Calculated properties

formula; symmetry; measured; method; remark; result
Ba3Ge2N2; P21/m; volume = 25.83 Å³/atom (diffraction); r²SCAN+rVV10; -; volume 25.6 Å³ per atom
C3 Ge3 Sc4 Ti2; #15; -; r2SCAN; -; "field gradient Vzz (Ti) 1.70 ×10²¹ V/m²; field gradient's asymmetry (Ti) 0.14; quadrupole coupling size (Ti) 10.2 MHz; highest NQR line (Ti) 2.17 MHz"
Cu4 Mg1 Sn2 Sr1; #166; -; WC; doubtful: it includes the strain energy of another functional's geometry; energy of formation -0.13 eV per atom
B3 Be2 N7; #189; -; at 0 K, r²SCAN+rVV10; -; "largest clamped Pockels coefficient r 2.25 pm/V; largest clamped n³r 29.2 pm/V; clamped n³r over the permittivity along the field in the best direction 3.70 pm/V"